Calculated properties

| formula | space group | system | method | remark | result | measured |
|---|---|---|---|---|---|---|
| CdAl2TeO6 | #15 | - | r²SCAN | - | Vzz(Cd) 7.33 ×10²¹ V/m²; EFG asymmetry (Cd) 0.29; Vzz(Al) -2.33 ×10²¹ V/m²; EFG asymmetry (Al) 0.93; Al quadrupolar coupling magnitude 8.26 MHz; highest pure quadrupole resonance frequency of aluminum 2.21 MHz | - |
| Hf4AuZnC2 | #187 | - | r²SCAN | - | calculated SOC-corrected band gap 0.00 eV | - |
| Cs3AgTe2O8 | #164 | - | r²SCAN | - | average electron effective mass 0.48 m_e | - |
| alpha-germanium monosulfide | - | point defect Ni_Ge, under the most favorable growth conditions for the defect | r2SCAN+rVV10 with HSE06 band edges | further charges may be stable | defect formation energy E^f for a mid-gap Fermi level 1.16 eV | - |
| Rb2MnZr2Se6 | #12 | - | r2SCAN+rVV10 | - | paramagnetic Curie temperature θp -18 K | - |
| Y2Ru3PtSi4 | #115 | - | r²SCAN | - | modulus of elasticity in shear 96.0 GPa; Young's modulus E 241 GPa; negative ratio of transverse to axial strain 0.26; density 7.91 g/cm3; K 165 GPa; universal anisotropic index 0.15 | - |
| Y2.5Er2.5Si3 | #193 | randomly mixed alloy | r²SCAN | - | ΔH_mix 2.6 meV atom⁻¹; interaction parameter Ω 0.017 eV per shared site; density 6.23 g/cm3; volume in excess of the Vegard's law prediction 0.0 % | - |
| BiPt gate electrode on a-Al2O3 | - | - | r2SCAN with HSE06 band edges | a learned potential made the glass; doubtful | ΦBp 4.218 eV | - |
| half-Heusler ScPtSn | - | - | LDA | - | average DOS within approximately ±0.2 eV of the Fermi level 0.902 states/eV per atom; mean Fermi speed 3.468 10⁵ m/s | - |
| Ba3Rh2RuO9 | #160 | - | r²SCAN | - | pressure coefficient of the band gap dE_g/dP -15.0 meV/GPa; calculated V(dE_g/dV) 1.61 eV; calculated volume deformation potential of the minimum direct band gap 2.75 eV; logarithmic derivative of the magnetic moment with respect to volume 2.31; K 107 GPa | - |
| KNa2RuCl6 | #146 | - | r2SCAN+rVV10 | - | energy above the hull (EAH) 66 meV atom⁻¹; cohesive energy of the solid 3.38 eV per atom; density 2.65 g/cm3 | - |
| TaMnRuRh | F-43m | (110) surface, ending in TaMnRuRh over TaMnRuRh | r²SCAN | - | μ_loc (topmost Mn atoms) 4.17 μB; μ_loc (topmost Ru atoms) 0.18 μB; μ_loc (topmost Rh atoms) 0.24 μB | - |
| (001)-oriented Sr3Al2As4 surface | #15 | terminated by a half-occupied layer of Sr over AlAs, from the bulk band edges | HSE06 | - | E_vac − E_CBM 1.98 eV | - |
| (100)-oriented In2PSb surface | #46 | 10.9 Å thick film | r²SCAN | - | mean NN distance 2.618 Å; distance between the top and bottom atomic planes of the slab 9.563 Å; smallest interatomic separation 2.513 Å | - |
| RbO2Cl | #63 | [001], [100] shear strain component = +5.4% | r2SCAN+D4 | - | calculated Eg 2.88 eV | - |
| indium monosulfide | #58 | -1.6% isotropic strain within the (001) plane | r²SCAN | - | a 4.641 Å; cell length b 10.48 Å; unit-cell parameter c 3.986 Å; density 5.032 g/cm3; mean NN distance 2.505 Å; minimum distance from S to its nearest neighbors 2.505 Å | InS (Pnnm): a = 4.443, b = 10.642, c = 3.94 Å (diffraction, on the paper's own axes); unstrained InS (orthorhombic, Pnnm): density = 5.2 g/cm³ (298 K) |
| Ti2NiB2 | P4/mbm | Fe substituting for Ni, 1 in 8 | PBEsol | - | average DOS within approximately ±0.4 eV of the Fermi level 0.607 states/eV per atom | - |
| Nb(111) [Im-3m] on top of InSe(0001) [P-6m2] | - | - | r2SCAN+rVV10 | - | shortest interatomic distance across the interface 2.54 Å; interface dipole potential step ΔV -1.28 eV | - |
| BaSrPt8B2 | #191 | - | r²SCAN | - | imaginary dielectric function ε2 (interband only) at 3 eV 13; imaginary dielectric function ε2 (interband only) at 5 eV 5.5 | - |
| (001)-oriented La6Ir2O surface | #14 | terminated by a half-occupied layer of O over 2 La | r²SCAN | - | shift of the outer O atoms toward the vacuum, relative to the slab midplane -0.46 Å | - |
| C6H12CaN4O9S2 | #2 | - | r2SCAN+rVV10 shifted to the HSE06 gap | - | refractive index nc at 589 nm 1.56; refractive index at 589 nm for light polarized at 16° to a 1.74; refractive index at 589 nm in a direction 30° from the b axis 1.75 | - |
| Ca3Fe2O6 | #139 | - | r2SCAN+U | - | B/G ratio 2.40; longitudinal wave speed cL 7.23 km/s; S-wave velocity VS 3.74 km/s; Debye velocity 4.19 km/s; TD 537 K; lower limit of lattice thermal conductivity 1.5 W m⁻¹ K⁻¹ | - |
| BiSbTeO6 | #163 | - | r2SCAN shifted to the HSE06 gap | - | refractive index perpendicular to the c axis at 589 nm 2.58; refractive index nc at 589 nm 2.57 | - |
| Y2MgCo2 | Cmmm | - | r²SCAN | - | Vzz(Y) -2.30 ×10²¹ V/m²; EFG asymmetry (Y) 0.67; Vzz(Mg) -1.30 ×10²¹ V/m²; EFG asymmetry (Mg) 0.20; Mg quadrupolar coupling magnitude 6.27 MHz; highest pure quadrupole resonance frequency of magnesium 1.87 MHz | - |
| diamond (carbon) | - | Si_C–Sn_C center | HSE06 | Si_C–Sn_C(-2) may not be converged | pairing energy (energy released on pairing) for Fermi energy at the conduction band edge -1.96 eV | - |
| (010)-oriented CdSiPAs surface | #9 | 4.1 Å thick film | PBEsol | - | E_vac − E_CBM 4.36 eV | - |
| CsCuS6 | P-1 | - | r2SCAN+rVV10 | - | calculated smallest direct band-gap energy Eg,dir 1.16 eV | band gap = 2.2 eV |
| KCoO2 | #129 | - | r2SCAN+U | - | valence-band hole effective mass within the ab plane 1.1 m_e | - |
| Sc2V4O9 | #13 | - | r2SCAN+U | - | root mean square displacement (RMSD) of Sc along the crystallographic a axis at 298 K 0.063 Å; root mean square displacement (RMSD) of Sc along the crystallographic b axis at 298 K 0.065 Å; Sc c-axis RMS displacement at 298 K 0.065 Å; root mean square displacement (RMSD) of V along the crystallographic a axis at 298 K 0.060 Å; root mean square displacement (RMSD) of V along the crystallographic b axis at 298 K 0.059 Å; V c-axis RMS displacement at 298 K 0.061 Å | - |
| Be3Co gate electrode on a-HfO2 | - | - | r²SCAN | a learned potential made the glass; this method failed a lab check: effective work function on HfO₂ | effective workfunction Φ_eff 3.569 eV | - |
| C10H8N4O14SYb2 | #15 | - | r2SCAN+rVV10 shifted to the HSE06 gap | - | zero-frequency electronic refractive index 1.65; high-frequency dielectric constant 2.71; optical constant n at 589 nm 1.66; birefringence in the long-wavelength limit 0.212; birefringence (λ = 589 nm) 0.224; Abbe number 46 | - |
| NiAs-type CuSn | - | - | r²SCAN | - | ρ(300 K) 5.9 uOhm cm | - |